Measured properties

formula, source, volume of the unit cell [Å³]
"Gd2CCl2 (P-3m1, 5 atoms per cell, diffraction)", lab-measured, 116
"BaNd2PdO5 (P4/mbm, Z = 2, diffraction)", lab-measured, 267.9
"Zr3Sn (A15, Pm-3n, Z = 2, rapidly quenched)", lab-measured, 180.4
"Nd2Ru2O7 (pyrochlore, Fd-3m, 88 atoms per cell)", lab-measured, 1103
"Al2O3 (R-3c, hexagonal axes, Z = 6)", lab-measured, 253.2
"TmRe2 (MgZn2 type (C14), P63/mmc, Z = 4)", lab-measured, 217.9
"Fe2TeO6 (P42/mnm, Z = 2, diffraction)", lab-measured, 192.9
"FeSi (P213, 8 atoms per cell)", lab-measured, 90.04